Computed values

NaAuO2 (sodium aurate) [Pmma]
functional: r2SCAN
enthalpy of formation: -0.85 eV/atom

Ba2Sr(PO4)2 [R3m]
functional: r2SCAN+rVV10
enthalpy of formation: -3.21 eV/atom

PdAu intermetallic [P-6m2]
functional: r2SCAN
enthalpy of formation: -0.05 eV/atom

YAlH6 (yttrium aluminum hydride) [R-3m]
functional: r2SCAN+rVV10
enthalpy of formation: -0.38 eV/atom

LiRhGe (lithium rhodium germanide) [P4/nmm]
functional: r2SCAN
enthalpy of formation: -0.61 eV/atom

jacutingaite-type Pd2HgSe3
functional: r2SCAN+rVV10
enthalpy of formation: -0.38 eV/atom

Si2Bi2O [I4/mmm]
functional: PBE
enthalpy of formation: -0.30 eV/atom

EuPt2H6 [P4/mmm]
functional: r2SCAN
enthalpy of formation: -0.38 eV/atom

CdGe2O5 [P-1]
functional: r2SCAN
enthalpy of formation: -1.71 eV/atom

LuVN2 (lutetium vanadium nitride) [P63/mmc]
functional: r2SCAN
enthalpy of formation: -1.50 eV/atom

CrAlZnCuSe4 [C2]
functional: r2SCAN+rVV10
enthalpy of formation: -0.66 eV/atom

tetragonal barium molybdate
functional: LAK
remark: doubtful: it includes the strain energy of another functional's geometry
enthalpy of formation: -2.89 eV/atom
experiment: formation enthalpy -1550 kJ/mol (scheelite, tetragonal, powder, 298.15 K, solution calorimetry)

ZrReH6 (zirconium rhenium hydride) [R3m]
functional: r2SCAN
enthalpy of formation: -0.08 eV/atom

TlLa5S8 (thallium lanthanum sulfide) [I-4]
functional: r2SCAN
enthalpy of formation: -2.29 eV/atom

AcBO3 [Pnma]
functional: r2SCAN
enthalpy of formation: -3.37 eV/atom

Zr3Co4Sn3 intermetallic [Imm2]
functional: r2SCAN+rVV10
enthalpy of formation: -0.44 eV/atom

PtTl2 intermetallic [I4/mcm]
functional: r2SCAN
enthalpy of formation: -0.10 eV/atom

TaNbC2 [P-3m1]
functional: PBEsol
enthalpy of formation: -0.27 eV/atom

LiCrS2 (lithium chromium sulfide) [I41/amd]
functional: r2SCAN
enthalpy of formation: -1.17 eV/atom

CsBaAu4 intermetallic [P6/mmm]
functional: r2SCAN
enthalpy of formation: -0.57 eV/atom

Y2MgPtO6 (yttrium magnesium platinum oxide) [P21/c], non-spin-polarized
functional: r2SCAN+rVV10
enthalpy of formation: -2.84 eV/atom

Ni2CuSn [Fm-3m]
functional: r2SCAN
enthalpy of formation: -0.10 eV/atom

Li2RhSi2 (lithium rhodium silicide) [I4/mmm]
functional: r2SCAN
enthalpy of formation: -0.15 eV/atom

beta-ZnNi [Pm-3m]
functional: r2SCAN
enthalpy of formation: -0.24 eV/atom

Ca2MnGe2 (calcium manganese germanide) [C2/m]
functional: r2SCAN
enthalpy of formation: -0.62 eV/atom

MgCd2P2 (magnesium cadmium phosphide) [P-3m1]
functional: r2SCAN+rVV10
enthalpy of formation: -0.31 eV/atom

2H-WSeS [P63mc]
functional: r2SCAN+D4
enthalpy of formation: -0.76 eV/atom

Ca3B2C4N4 [C2/m]
functional: r2SCAN+rVV10
enthalpy of formation: -0.45 eV/atom

RbCu3O2 (rubidium copper oxide) [C2/c]
functional: PBEsol
enthalpy of formation: -0.66 eV/atom

Ru4SiPd [P-6m2]
functional: PBE
enthalpy of formation: 0.18 eV/atom

MnNiSbSe [P3m1]
functional: r2SCAN+rVV10
enthalpy of formation: -0.30 eV/atom

GdScGe (gadolinium scandium germanide) [I4/mmm]
functional: r2SCAN
enthalpy of formation: -0.85 eV/atom